Simulation summary

formula; symmetry; experiment; functional; result
cesium barium tantalum oxide CsBa2Ta3O10; Amm2, #38; -; HSE06; calculated E_g (direct) 3.51 eV
Bi2Br3Cl3; P3, #143; -; HSE06+D3; "calculated E_g (direct) 4.26 eV; ρ 5.58 g/cm³; energy above the convex hull of competing phases 20 meV per atom"
TlBa2TaO6; Fm-3m; -; HSE06; "calculated E_g (direct) 4.31 eV; ρ 8.45 g/cm³; energy above the convex hull of competing phases -34 meV per atom"
cesium platinum iodide Cs2PtI6; Fm-3m, #225; optical gap = 1.3 eV (powder, UV-vis-NIR with integrating sphere); HSE06; calculated E_g (direct) 1.36 eV